DFT results

At the r2SCAN+rVV10 level, VSe4 (C2/c) (at 600 K) shows a median free path of the heat carriers of 16 nm, a median group speed of heat-conducting phonon modes of 2.1 km s⁻¹ and a median relaxation time of heat-carrying phonons of 7.0 ps.
At the r2SCAN+rVV10 with HSE06 band edges level, a samarium dopant on a silver site in In2AgPSe2 (I-4m2) (optimal growth conditions for forming the defect) (remark: further charges may be stable) shows a midgap formation energy of 1.30 eV.
According to DFT-HSE06, L12 Rh3V (-1.2% uniaxial strain parallel to [001]) has a volume of 13.1 Å³/atom. In the lab, unstrained Rh3V (Pm-3m) shows a volume of 13.55 Å³/atom (diffraction).
At the r2SCAN+rVV10 level, C8H7N3O4 (P-1) shows a convex hull distance ΔE_hull of 257 meV/atom, an E_coh of 5.06 eV per atom and a ρ_calc of 1.71 g/cm^3.
According to DFT-r2SCAN, Al2O3 covered by Al3Hf (remark: a learned potential made the glass; this method failed a lab check: effective work function on HfO₂) has an effective work function (EWF) of 3.638 eV.
According to DFT-r2SCAN, SmZn2 intermetallic (Imma) (remark: 4f moments left out) has a magnetic moment of 0.00 μB per atom.
According to DFT-r2SCAN, lanthanum cobalt copper germanide (LaCoCuGe2) (I-4m2) has an Im ε_inter at ħω = 3 eV of 13 and an Im ε_inter at ħω = 5 eV of 9.7.
At the Boltzmann equation in the hybrid HSE06 level, yttrium scandium gallium oxide (Y2Sc2Ga2O) (I4/mmm) shows a fractional contribution of the wave-like channel to κ_ph at room temperature (BTE, HSE06 force constants) of 0.85 % and a HSE06 mean relative line width of the phonon modes at room temperature from the Peierls-Boltzmann equation of 0.84 %.
According to DFT-r2SCAN, Li3TlZn4F12 (Im-3) has an asymmetry parameter η of the Zn EFG tensor of 0.00, a magnitude of e²qQ/h at the Zn site of 4.65 MHz, a highest ν_NQR(Zn) of 1.40 MHz, an EFG V_zz (F) of 7.54 ×10²¹ V/m² and an asymmetry parameter η of the F EFG tensor of 0.45.
According to DFT-r2SCAN, zirconium nickel silicide (ZrNiSi) (Pnma) has a ρ_calc of 6.63 g/cm^3, an energy above the convex hull of competing phases of -36 meV/atom, an E_coh of 5.94 eV per atom and a density of states at the Fermi energy of 0.16 per eV per atom.
According to r2SCAN+U, gallium vanadium oxide (GaVO4) (P-1) has a volume of 9.7 Å³/atom.
According to r2SCAN + SOC, HoPtBi (F-43m) (remark: The undoped crystal's own electrons and holes change the coefficient by 10 μV/K or more up to 10¹⁹ per cm³ at 300 K, up to 10²⁰ at 600 K and up to 10²⁰ at 900 K, and the second set's often at heavier doping and lower temperature too. Those values, of which some even have their sign reversed, hang on the overlap, and on giving electrons and holes the same relaxation time. In the DFT code and without spin-orbit coupling, HSE06 gives these bands no gap) has a S (undoped, 300 K) of -64 μV K⁻¹, a S (undoped, 600 K) of -61 μV K⁻¹ and a S (undoped, 900 K) of -58 μV K⁻¹.